Simulation summary

trigonal SiO2 (10-10)/Cr2O3 (01-12) by r2SCAN+rVV10 with HSE06 band edges -> valence offset (film less substrate) -1.62 eV, conduction offset (film less substrate) 1.70 eV
BaCd2SbP in #156 by r2SCAN+rVV10 -> formation energy -0.68 eV/atom
C2H6PONSCl2 in #2 by r2SCAN+rVV10 -> volume 12.8 Å³/atom; vs experiment: volume 13.27 Å³/atom (143 K, diffraction)
hexagonal CdS (10-10) on a Ba2HfS4 (001) substrate, coincidence cell 2 by r2SCAN+rVV10 -> work of separation 0.533 J/m², shortest distance across 2.53 Å, interface dipole 1.21 eV
Ta2Zn3Al3 in Pmmm by r2SCAN -> elastic constant (C11) 256 GPa, elastic constant (C12) 93.4 GPa, elastic constant (C13) 81.3 GPa, elastic constant (C22) 247 GPa, elastic constant (C23) 85.1 GPa, elastic constant (C33) 262 GPa
TaRh4In3 in #123 by r2SCAN -> field gradient Vzz (Ta) 7.16 ×10²¹ V/m², field gradient's asymmetry (Ta) 0.00, quadrupole coupling size (Ta) 549 MHz, highest NQR line (Ta) 118 MHz
CrTiO3(OH) in #26 by r2SCAN+U -> bulk modulus 133 GPa
Zn2InF8 in #2 by r2SCAN+rVV10 -> layer net moment 1 μB per formula unit, layer thickness between outermost nuclei 4.32 Å, layer spacing in the crystal 4.33 Å, shortest contact between layers 2.73 Å
La3YSn4 in #8 by r2SCAN+SOC -> density of states within about 0.4 eV of the Fermi level 0.674 states/eV per atom, energy of mixing from LaSn and YSn in the Cmcm structure 17.78 meV/atom
Tb3WO6(BO3) in #173 by r2SCAN -> distance to the next valence band 0.00 eV
half-Heusler LiMgBi, (331) face by r2SCAN+rVV10 -> surface energy 0.58 J/m2
Mg2N in R-3m by rev-vdW-DF2 -> density of states within about 0.2 eV of the Fermi level 0.275 states/eV per atom, mean Fermi velocity 5.837 10⁵ m/s
GaAl3P3As in #160, using the GaAl3P3Sb cell parameters by MACE-MPA-0 (machine-learned potential) -> elastic constant C44 38.29 GPa, Poisson's ratio (Hill average) 0.247, longitudinal speed of sound in a polycrystal 6.622 km/s, transverse speed of sound in a polycrystal 3.838 km/s, elastic Debye temperature 448.0 K
LT-TiPtGe, uniaxial strain ε = +0.75% along [110] by r2SCAN -> density 9.937 g/cm³, mean distance to the nearest neighbour 2.574 Å, shortest distance from Ge to its first shell of neighbours 2.574 Å, longest distance from Ge to its first shell of neighbours 2.581 Å, mean transverse strain -0.231 %
olivine Tm2ZnS4 by vdW-DF3-opt2 -> volume 22.8 Å³/atom; vs experiment: volume 23.21 Å³/atom (diffraction)
Cu2Pt3 in #164 by LAK -> density of states within about 0.2 eV of the Fermi level 1.288 states/eV per atom